| Compound | Space group | System | Theory | Remark | Result | experiment |
|---|---|---|---|---|---|---|
| PdRuTe4 | P2_1/c, No. 14 | - | r2SCAN meta-GGA | - | plasma frequency 2.87 eV; RMS Fermi velocity 3.23 ×10⁵ m/s; interconnect figure of merit ρλ 20.7 ×10⁻¹⁶ Ω m²; min. plasma freq. 2.48 eV; ωp,max 3.05 eV; product of resistivity and electron mean free path along the most favourable axis 18.2 ×10⁻¹⁶ Ω m² | - |
| BiSbSeTe2 | C2/m | - | r2SCAN+D3(BJ) | - | volume 32.0 Å³/atom | - |
| hcp elemental erbium | - | - | revPBE+D3 | - | unit-cell parameter a 3.534 Å; lattice constant c 5.485 Å | a = 3.56, c = 5.59 Å (hcp, 298 K) |
| LaMn2AlGaSi | P4mm, No. 99 | - | GGA-PBEsol | - | lowest optical phonon frequency at Γ (imaginary shown as negative) 75.54 1/cm | - |
| K(110) on Ti-ended Ti2AlN(0001) (211 MAX structure) | - | - | r2SCAN+rVV10 | - | work of separation W_sep 1.16 J/m2; work of adhesion (limited to the metal's work of cohesion) 0.26 J/m2; Young–Dupré contact angle 0 degrees; interlayer distance at the interface 3.24 Å | - |
| LaGaSe2 | Cm, No. 8 | - | r2SCAN+rVV10 | - | shear modulus of elasticity 39.1 GPa; modulus of elasticity 97.1 GPa; Poisson ratio (ν) 0.24; crystallographic density Dx 6.16 g cm⁻³; hydrostatic bulk modulus 62.0 GPa; universal anisotropy index A^U 0.24 | - |
| CsGa3I8 | C2/m | - | r2SCAN+rVV10 | - | E_hull 58 meV per atom; cohesive energy (E_coh) 2.51 eV/atom; crystallographic density Dx 4.16 g cm⁻³; spin-orbit-corrected formation energy per atom -0.702 eV/atom | - |
| Pt8Ge2B | C2/m, No. 12 | - | r2SCAN meta-GGA | - | real part of the dielectric function at 633 nm -3.2; imaginary part of the dielectric constant at a wavelength of 633 nm 21 | - |
| Ti4Ga2AlGe5 | I-4m2, No. 119 | Zn_i | r2SCAN meta-GGA | - | binding energy Eb of one inserted Zn atom -1.72 eV; voltage on addition of one Zn atom -0.86 V; change in cell volume induced by one extra zinc atom 19.5 Å³; Δμ_tot of the cell upon incorporation of a single Zn atom 0.00 Bohr magnetons | - |
| zinc-blende ZnTe(110)/tetragonal CuInSe2(101) interface, coincidence cell 2 | - | - | r2SCAN+rVV10 | - | work of separation W_sep 0.305 J/m2; shortest nearest-neighbour distance across the interface 2.48 Å; interfacial dipole energy -0.403 eV | - |
| Sc3Pd5Zn | P6_3/mcm, No. 193 | - | r2SCAN meta-GGA | - | imaginary part of the interband dielectric function at 3 eV 13; imaginary part of the interband dielectric function at 5 eV 9.8 | - |
| LiBiNiF6 | P4_2nm, No. 102 | - | r2SCAN+U | - | E_hull 69 meV per atom; crystallographic density Dx 5.46 g cm⁻³; spin-orbit-corrected formation energy per atom -2.510 eV/atom | - |
| Mg3Hf4Zr2 | P-1, No. 2 | pressurized to 1 GPa | SG4 | - | volume 22.1 Å³/atom | - |
| PaHS2 | R3m | - | r2SCAN+rVV10 | - | calculated band-gap energy 1.61 eV | - |
| In5P2As3 | I-4m2 | - | HSE06 hybrid DFT | - | conduction-band effective mass 0.04 m0 | - |
| Hf2C(10-17) | R-3m, No. 166 | - | r2SCAN meta-GGA | - | specific surface energy 2.09 J/m2 | - |
| diyttrium triselenide | C2/m, No. 12 | -3% isotropic strain within the (001) plane | PET-OMat-S (machine-learned potential) | - | lowest optical phonon frequency at Γ (imaginary shown as negative) 75.11 1/cm | - |
| InW2N5 | Pnnm | - | r2SCAN meta-GGA | - | formation enthalpy -0.26 eV/atom | - |
| MnIr2Te6 | C2/m | - | r2SCAN meta-GGA | - | 5p orbital population per Te atom (occupied states) 4.2; Te 5p-band center vs. EF (occupied states) -3.62 eV | - |
| Cs3LiTh3Te8 | R-3m | - | r2SCAN+rVV10 | - | formation enthalpy -1.39 eV/atom | - |
| Zr2Rh5Sn | Pbam, No. 55 | - | r2SCAN meta-GGA | - | volume 16.0 Å³/atom | - |
| PdAgGa3 | C2/m, No. 12 | - | r2SCAN meta-GGA | - | volume 17.1 Å³/atom | - |
| Na6HgTe4 | Imm2, No. 44 | - | r2SCAN+rVV10 | - | Hg–Te nearest-neighbor distance 2.73 Å; Na–Te nearest-neighbor distance 2.97 Å | - |
| C13H8BrClFNO | P-1, No. 2 | - | r2SCAN+SOC | - | spin-splitting energy ΔE (VB) 0.00 meV; spin-splitting coefficient αVB 0.00 eV Å; magnitude of the conduction-band spin splitting 0.00 meV; linear spin-splitting coefficient of the conduction band 0.00 eV Å | - |
| Hf3Al2B4 | R32, No. 155 | under uniaxial strain of -0.8% in the [1-100] direction | PET-OMAD-S (machine-learned potential) | without LO-TO splitting | highest Γ-point phonon frequency 752 1/cm | - |
| thallous telluride | R-3m, No. 166 | - | HSE06+D3 | - | volume 34.8 Å³/atom | Tl2Te (C2/c): volume = 32.68 Å³/atom (293 K, diffraction) |
| VCrPt6 | P4/mmm, No. 123 | - | r2SCAN meta-GGA | - | magnetic polarization J 0.42 T; spin polarization at EF 48 % | - |
| Ca2Cu2AsBi | Amm2, No. 38 | - | PET-OMat-S (machine-learned potential) | - | highest Γ-point phonon frequency of the simulation cell 215.6 1/cm | - |
| ZnRh2Se4 | Fd-3m, No. 227 | Zn_i | HSE06 hybrid DFT | further charges may be stable | transition level ε(2+/1+) measured from the VBM 0.60 eV; transition level ε(2+/1+) measured down from the CBM 0.73 eV; transition level ε(1+/0) measured from the VBM 0.67 eV; transition level ε(1+/0) measured down from the CBM 0.66 eV | - |
| TiMn2Ga | Fm-3m, No. 225 | +2.4% (001) biaxial strain, out-of-plane dimension fixed | GGA-PBEsol | doubtful | lowest optical phonon frequency at Γ (imaginary shown as negative) 194.3 1/cm | - |
| monoclinic Ga2O3(100)/tetragonal CuBSe2(110) interface | - | - | r2SCAN+rVV10 | - | work of separation W_sep 0.285 J/m2; shortest nearest-neighbour distance across the interface 2.92 Å; interfacial dipole energy 0.359 eV | - |
| CsNa2AsSe4 | I-42m | on the lattice of CsNa2SbSe4 | DFT-LDA | - | calculated band-gap energy 1.11 eV | - |